First-principles data

We ran DFT-PBE on ordered AlP₀.₇₅As₀.₂₅ (space group R3m) and found that its average electron effective mass is 0.34 m_0. When BaSn₃ (space group P6₃/mmc) (compare: mixture) is calculated with RPBE against the same mixture, the ΔE_RPBE vs. competing-phase mixture is -9 meV atom⁻¹. When GaAlAsSb (space group R3m) (+2% equibiaxial strain in (0001)) is calculated with HSE06@PBE, the computed bandgap is 0.68 eV. We ran DFT (r2SCAN) on Ni₃ZnInS₂ (space group R3̄m) and found that its V/N is 15.2 Å³ per atom. When Ba7O4I6 (space group C2/m) is calculated with r2SCAN+rVV10, the ΔH_f is -2.45 eV/atom. We ran r2SCAN+D4 on N3S4Br (space group Cmcm) and found that its mass density is 2.50 g/cm³ and its energy relative to competing phases is 413 meV atom⁻¹. We ran DFT (r2SCAN) on LiN3 (space group C2/m) and found that its ΔH_f is -0.16 eV/atom. In experiments on it, the formation enthalpy is 10.8 kJ/mol, or 0.028 eV/atom (298 K). We ran DFT-PBEsol on hexagonal La2O3 (space group P-3m1) (-3.6% uniaxial strain along [0001]) and found that its lattice parameter along the a axis is 3.947 Å, its unit-cell parameter c is 5.828 Å, its mass density is 6.881 g/cm³, its average nearest-neighbor distance is 2.426 Å, its minimum first-shell distance around O is 2.363 Å and its longest O–X distance (X = first-shell neighbor) is 2.680 Å. As measured, La2O3 (P-3m1 lanthanum oxide) has a = 3.937, c = 6.132 Å (powder XRD). As measured, unstrained La2O3 (P-3m1) has a density of 6.51 g/cm³ (theoretical full density). We ran DFT (LDA) on rutile OsO₂ (remark: without LO-TO splitting) and found that its maximum zone-center phonon frequency (no LO-TO splitting) is 772 cm⁻¹. Experimentally, it has a highest zone-centre phonon of 725 cm⁻¹ (single crystal, 295 K, Raman). We ran DFT (r2SCAN) on Li3Ta3Se4S2 (space group R3m) and found that its mass density is 7.59 g/cm³, its energy relative to competing phases is 16 meV atom⁻¹ and its energy of cohesion is 4.95 eV/atom. When KNaZnO2 (space group C2/c) is calculated with DFT (r2SCAN), the V/N is 14.9 Å³ per atom. In the lab, KNaZnO2 (P21/c) shows a volume of 15.13 Å³/atom (diffraction). We ran PET-OMAD-S (machine-learned potential) on La₂O₂Te (space group I4/mmm) (+1.5% equibiaxial strain in (001)) and found that its V/N is 21.7 Å³ per atom. As measured, unstrained La2O2Te (I4/mmm) has a volume of 22.26 Å³/atom (diffraction). When P₄N₂H₄S₅ (space group P1) is calculated with r2SCAN+D4, the mass density is 1.98 g/cm³ and the energy relative to competing phases is 40 meV atom⁻¹. We ran DFT (r2SCAN) on NiAs-type LaI and found that its ρ(300 K) is 37.5 μΩ·cm. We ran DFT-PBEsol on GaBP₂ (space group P3m1) (1.5 GPa) and found that its computed direct band gap is 1.024 eV. When CaSnN₂ (space group I4₁/amd) is calculated with DFT (r2SCAN), the mass density is 5.81 g/cm³, the energy relative to competing phases is 99 meV atom⁻¹ and the energy of cohesion is 4.24 eV/atom.